Simulation summary

| Crystal | Symmetry | System | experiment | Method | Remark | Result |
|---|---|---|---|---|---|---|
| NiMnS2 | R3m, rhombohedral | - | - | r2SCAN+rVV10 | - | maximum on-site magnetic moment 3.93 Bohr magnetons; μ_0M_s 0.52 T; min(E_non-FM) − EFM 9 meV per magnetic atom |
| Ir | - | at 10 GPa | Ir (Fm-3m) at ambient pressure: a = 3.84 Å, density 22.5 g/cm³ (given as specific gravity) | PBEsol | - | unit-cell parameter a 3.799 Å; mass density 23.28 g/cc; mean nearest-neighbour distance 2.686 Å; minimum first-shell coordination distance d_min of Ir 2.686 Å; maximum first-shell Ir–neighbour separation r_max 2.686 Å; relative change in volume ΔV/V0 -2.399 % |
| TmOI | P4/nmm, tetragonal | - | - | HSE06 | 4f levels left out | computed minimum direct energy gap 4.59 eV |
| KRhSnBr6 | R3, rhombohedral | - | - | vdW-DF-cx | - | mass density 4.74 g/cc; energy relative to the most stable decomposition products 17 meV atom⁻¹ |
| Nb2TeSe2O13 | C2, monoclinic | - | - | HSE06+D3 | - | cell volume per atom 14.1 A^3/atom |
| KOsO3 | R-3, rhombohedral | - | - | r2SCAN+rVV10 | - | mass density 6.30 g/cc; cohesive energy (E_coh) 5.04 eV per atom |
| Cs2Cd3Se4 | Ibam, orthorhombic | - | - | r2SCAN+rVV10 | - | mass density 5.31 g/cc; energy relative to the most stable decomposition products -49 meV atom⁻¹; cohesive energy (E_coh) 2.87 eV per atom |
| HgSiO3 | R-3, rhombohedral | - | - | HSE06 | - | computed minimum direct energy gap 1.88 eV; mass density 8.43 g/cc; energy relative to the most stable decomposition products 225 meV atom⁻¹ |
| RhPdAs | P-62m | - | - | PBE | - | mass density 10.36 g/cc; energy relative to the most stable decomposition products -28 meV atom⁻¹; cohesive energy (E_coh) 4.58 eV per atom; total density of states (TDOS) at EF 0.26 per eV per atom |
| CsCoO2 | I-42d | element: Co | - | r2SCAN+U+V (U and V by linear response) | - | highest r2SCAN+U+V on-site magnetic moment 2.82 Bohr magnetons |
| zinc-blende SiGe | - | -1% biaxial strain in the (001) plane | - | PBE | - | conduction-band effective mass 0.27 m_e |
| MgAuBr | P-3m1, trigonal | - | - | HSE06 | - | computed minimum direct energy gap 1.05 eV |
| P2O5 | Cm | - | - | r2SCAN+rVV10 | - | net spin moment 0.00 Bohr magnetons per atom |
| Al3P2As | Imm2, orthorhombic | - | - | PET-MAD-S 1.6 (machine-learned potential) | - | incompressibility 75 GPa |
| Cr2F5 | C2/c | - | - | r2SCAN+U | - | net spin moment 0.00 Bohr magnetons per atom |
| V2NiBeSi2 | P-4m2, tetragonal | - | - | r2SCAN+rVV10 | - | cell volume per atom 11.6 A^3/atom |
| PdPt2H2 | P-3m1, trigonal | - | - | r2SCAN | - | formation energy from the elements 0.05 eV per atom |
| PbBiO2I | I4mm, tetragonal | - | - | HSE06 | - | computed minimum direct energy gap 3.09 eV |
| ScPtGe | P-6m2, hexagonal | no spin | - | r2SCAN | - | mass density 10.00 g/cc; cohesive energy (E_coh) 5.63 eV per atom; total density of states (TDOS) at EF 0.34 per eV per atom |
| CaSnSiS4 | Pnma, orthorhombic | - | - | r2SCAN+rVV10 | - | cell volume per atom 25.0 A^3/atom |
| MoOF4 | P21 | - | - | HSE06 | - | computed VBM–CBM gap 5.59 eV |
| LiCuInS3 | Imm2, orthorhombic | at 4.5 GPa | - | PBE | - | unit-cell parameter a 3.460 Å; unit cell dimension b 4.435 Å; unit cell dimension c 13.98 Å; mass density 4.356 g/cc; mean nearest-neighbour distance 2.361 Å; minimum first-shell coordination distance d_min of Cu 2.225 Å |
| MgTeCl6 | R-3, rhombohedral | - | - | G0W0@r2SCAN | - | computed Eg (G0W0, target gap for shifting the spectrum) 5.33 eV; computed Eg^QP (G₀W₀) 5.33 eV |
| TiSiC2 | P3m1, trigonal | - | - | r2SCAN | - | cell volume per atom 11.7 A^3/atom |
| Rb2GeBr4 | I4/mmm | - | - | r2SCAN+rVV10 | - | formation energy from the elements -1.40 eV per atom |
| MgCd3Te4 | Cm, monoclinic | - | - | PET-OMAD-S (machine-learned potential) | - | formation energy from the elements -0.49 eV per atom |
| Be2GaTi3 | P-3m1, trigonal | (10-10) face, 7.3 Å film | - | r2SCAN | - | vacuum work function 3.82 eV |
| O3-type NaCoO2 | - | +0.5% biaxial strain in the (0001) plane | unstrained NaCoO2 (O3-type layered, R-3m): a = 2.886, c = 15.587 Å (300 K, hexagonal setting, synchrotron powder XRD) | r2SCAN | - | unit-cell parameter a 2.899 Å; unit cell dimension c 15.40 Å; mass density 5.065 g/cc; mean nearest-neighbour distance 2.031 Å; minimum first-shell coordination distance d_min of O 1.940 Å; maximum first-shell O–neighbour separation r_max 1.940 Å |
| AgPO3 | P212121, orthorhombic | no spin | AgPO3 (P21/c): volume 13.24 Å³/atom (293 K, diffraction) | r2SCAN+rVV10 | - | cell volume per atom 12.8 A^3/atom |
| zinc-doped GaSb with a dopant concentration of 10^19.5 cm⁻³, annealed at 350 °C after growth at 700 °C, an anion share of 1 and a hydrogen partial pressure of 10^−3 bar | - | - | - | VASP (PBEsol with hybrid band edges) | - | log₁₀ of the free-hole density nh in cm⁻³ 19.50; acceptor ionisation energy 0.0107 eV; log10 of the solid solubility limit in atoms/cm³ 20.52; chemical potential excess over saturation -0.544 eV |
| In2NbS2 | R3m, rhombohedral | - | - | r2SCAN | - | mass density 5.78 g/cc; energy relative to the most stable decomposition products -5 meV atom⁻¹; cohesive energy (E_coh) 4.27 eV per atom; total density of states (TDOS) at EF 0.25 per eV per atom |
| BaBr2 | R3m, rhombohedral | - | BaBr2 (Pnma): formation enthalpy -180.4 kcal/mol (298 K) | r2SCAN | - | formation energy from the elements -2.32 eV per atom |